Comparing methods with experiment: band gap

PbGa2S4 (Fddd)
- calculated, r2SCAN meta-GGA: 2.77 eV
- calculated, r²SCAN+rVV10: 2.68 eV
- calculated, HSE06 hybrid DFT: 3.19 eV
- measured: 2.67 eV (orthorhombic)
- measured: 2.38 eV (orthorhombic)

tetragonal YPO4
- calculated, r2SCAN meta-GGA: 6.59 eV
- calculated, HSE06 hybrid DFT: 7.84 eV
- calculated, PBE0: 8.60 eV
- calculated, DFT (PBEsol): 5.96 eV
- calculated, GW (G₀W₀@r²SCAN): 9.25 eV
- measured: 8.55 eV (optical gap, powder, 7 K, exciton peak in VUV luminescence excitation spectrum)
- measured: 8.1 eV

UCoGe (Pnma)
- calculated, BEEF-vdW: 0.00 eV
- calculated, DFT (PBEsol): 0.00 eV
- calculated, rVV10: 0.00 eV
- calculated, r2SCAN meta-GGA: 0.00 eV
- calculated, PBEsol+SOC: 0.00 eV
- measured: 0 eV (a metal, no gap)

rock-salt YSe (Fm-3m)
- calculated, DFT (PBEsol): 0.00 eV
- calculated, HSE06 hybrid DFT: 0.00 eV
- calculated, DFT (PBE): 0.00 eV
- calculated, DFT-LDA: 0.00 eV
- calculated, r2SCAN meta-GGA: 0.00 eV
- measured: 0 eV (a metal, no gap)